Calculated properties

Nb2SeSI2 in Imm2 | r2SCAN+rVV10 | density 5.88 g/cm³ | cohesive energy 4.68 eV/atom
AgFe(SO4)2 in C2/m, #12 | r2SCAN+U | density 3.86 g/cm³
BiHg2O(BO3) in Cm, #8 | r2SCAN+rVV10 | density 8.93 g/cm³ | energy above competing phases 81 meV/atom | cohesive energy 4.03 eV/atom
Mg3N in P63/mmc, #194 | DFT (r2SCAN) | density 2.10 g/cm³ | energy above competing phases 106 meV/atom | cohesive energy 2.95 eV/atom | states at Fermi level 0.25 per eV per atom
Rb2AgRhCl6 in Fm-3m | r2SCAN+rVV10 | density 3.99 g/cm³ | energy above competing phases -7 meV/atom | cohesive energy 3.33 eV/atom
Al4GeO2(AsO4)4 in P1, #1 | DFT (r2SCAN) | density 3.45 g/cm³ | energy above competing phases 22 meV/atom | cohesive energy 5.11 eV/atom
Ba2RhSbO6 in Fm-3m | DFT (r2SCAN) | density 7.36 g/cm³ | energy above competing phases 30 meV/atom | cohesive energy 4.99 eV/atom | states at Fermi level 0.19 per eV per atom
CuTa3S6 in C2/m | DFT (r2SCAN) | density 6.81 g/cm³ | energy above competing phases 27 meV/atom | cohesive energy 5.64 eV/atom | states at Fermi level 0.49 per eV per atom
Li2GeWO6 in C2, #5 | DFT (r2SCAN) | density 5.76 g/cm³ | cohesive energy 5.31 eV/atom
Li2Rh3AgBi3 in P63/mcm, #193 | r2SCAN+rVV10 | density 10.87 g/cm³ | cohesive energy 3.72 eV/atom | states at Fermi level 0.524 per eV per atom
In4AlGaN6 in Cm, #8 | DFT (PBE) | density 6.204 g/cm³ | mean distance to the nearest neighbour 2.034 Å | lattice constant a 12.71 Å | lattice constant b 3.424 Å | lattice constant c 8.147 Å | β of the conventional cell 104.8 °
Ca2Sn5Sb in P4/mmm | DFT (PBEsol) | density 6.38 g/cm³ | states at Fermi level 0.49 per eV per atom
Fe3(HPO4)(H2PO4)(OH)6 in Cm, #8 | r2SCAN+U+rVV10 | density 2.99 g/cm³
Pd4HgZn2Sn in P4/mmm | DFT (r2SCAN) | density 11.46 g/cm³ | energy above competing phases 54 meV/atom | cohesive energy 3.33 eV/atom | states at Fermi level 0.34 per eV per atom
Li6TiO5 in I4mm, #107 | DFT (r2SCAN) | density 2.69 g/cm³ | energy above competing phases 22 meV/atom | cohesive energy 4.78 eV/atom
ordered CsI0.8Br0.2 in Immm, #71 | r2SCAN+rVV10 | density 4.46 g/cm³ | energy above competing phases 23 meV/atom | cohesive energy 2.95 eV/atom
KTaCl6 in C2/m, #12 | r2SCAN+rVV10 | density 3.12 g/cm³ | cohesive energy 3.99 eV/atom
V3O5 in Cmc21 | r2SCAN+U | density 4.30 g/cm³ | energy above competing phases 17 meV/atom; vs lab value: V3O5 (P2/c): density 4.73 g/cm³
Ba2AgWO6 in I4/mmm, #139 | DFT (r2SCAN) | density 7.55 g/cm³ | energy above competing phases 50 meV/atom | cohesive energy 5.55 eV/atom | states at Fermi level 0.13 per eV per atom
ordered Mg0.4Zn0.6Pd in Pmmm, #47 | DFT (PBEsol) | density 8.98 g/cm³ | states at Fermi level 0.22 per eV per atom
Li9Mg7N8 in F-43m, #216 | DFT (PBEsol) | density 2.35 g/cm³ | states at Fermi level 0.38 per eV per atom
SrAgTeF in P4/nmm | r2SCAN+rVV10 | density 6.38 g/cm³ | energy above competing phases -25 meV/atom | cohesive energy 4.30 eV/atom
MoPt in Pmma, #51 | DFT (PBEsol) | density 16.25 g/cm³ | mean distance to the nearest neighbour 2.718 Å | lattice constant a 4.455 Å | lattice constant b 2.718 Å | lattice constant c 4.913 Å | mean distance from the Pt site to its 12 nearest neighbours 2.761 Å; vs lab value: a = 4.475, b = 2.729, c = 4.914 Å (on the paper's own axes); MoPt (phase not stated): density 15.7 g/cm³ (approximate)
Fe3Co3Ge2 in P-4m2, #115 | r2SCAN+rVV10 | density 8.95 g/cm³ | energy above competing phases 9 meV/atom | cohesive energy 4.92 eV/atom | states at Fermi level 0.29 per eV per atom
BaPd5Al3 in Cmcm, #63 | DFT (r2SCAN) | density 7.32 g/cm³ | energy above competing phases 81 meV/atom | cohesive energy 4.45 eV/atom | states at Fermi level 0.42 per eV per atom
TiRhAs in Pnma, #62 | r2SCAN+rVV10 | density 8.43 g/cm³ | energy above competing phases 30 meV/atom | cohesive energy 5.58 eV/atom | states at Fermi level 0.14 per eV per atom
ZrTaGe2 in P4/mmm, #123 | DFT (PBEsol) | density 9.346 g/cm³ | mean distance to the nearest neighbour 2.640 Å | lattice constant a 3.748 Å | lattice constant c 5.280 Å | mean distance from the Ge site to its 6 nearest neighbours 2.647 Å
LiH in Fm-3m, #225 | DFT (r2SCAN) | density 0.82 g/cm³ | energy above competing phases -126 meV/atom | cohesive energy 2.42 eV/atom; vs lab value: density 0.775 g/cm³ (fcc), cohesive energy 112.5 kcal/mol (298 K)
NiSeO4 in Cmcm | r2SCAN+rVV10 | density 4.91 g/cm³ | energy above competing phases -53 meV/atom | cohesive energy 4.10 eV/atom; vs lab value: density 4.808 g/cm³ (NiSO4 type, 298 K, X-ray density, X-ray powder diffraction)
BAl2P2As in P3m1, #156 | DFT (PBEsol) | density 3.062 g/cm³ | mean distance to the nearest neighbour 2.184 Å | lattice constant a 3.698 Å | lattice constant c 9.234 Å | mean distance from the B site to its 4 nearest neighbours 2.167 Å
Sr2MgSi2 in P4/mbm | DFT (r2SCAN) | density 3.14 g/cm³ | cohesive energy 3.30 eV/atom | states at Fermi level 0.525 per eV per atom
Zr6Rh2Cu in I4/mcm, #140 | DFT (r2SCAN) | density 7.75 g/cm³ | cohesive energy 5.88 eV/atom | states at Fermi level 1.05 per eV per atom